First-principles data

V(HF2)F2 (space group C2/c, monoclinic) | r²SCAN | mass per unit volume: 2.84 g/cm3 | crystal binding energy relative to isolated atoms: 4.44 eV/atom
spinel Y2MgSe4 | DD-r²SCANH with spin-orbit coupling | difference between the lowest direct and fundamental band gaps (E_dir − E_g) in DD-r2SCANH: 0.00 eV
Ni2Hf2SeS3 (space group P3m1, trigonal) | HSE06 | calculated VBM–CBM gap: 0.69 eV
scandium gallium nitride (ScGaN2) (space group P3m1, trigonal) | PBEsol | K_0: 157 GPa
sodium iron palladium fluoride (NaFePdF6) (space group P312, trigonal) | r²SCAN | maximum local moment m_max: 4.02 μ_B | μ_0M: 0.00 T | FM stabilisation energy against the most favourable competing order: -2 meV per magnetic atom
magnesium orthosilicate (space group Fd-3m, cubic) | PBEsol (remark: without LO-TO splitting) | top zone-centre optical mode: 810 cm⁻¹; vs observed: highest zone-centre phonon 834 cm⁻¹ (Raman)
lanthanum protactinium oxide (LaPaO4) (space group R-3m, rhombohedral) | r²SCAN | volume: 14.2 Å3/atom
Pd-Cu compound Pd3Cu (space group Fm-3m, cubic) | PBE | formation energy from the elements: 0.01 eV/atom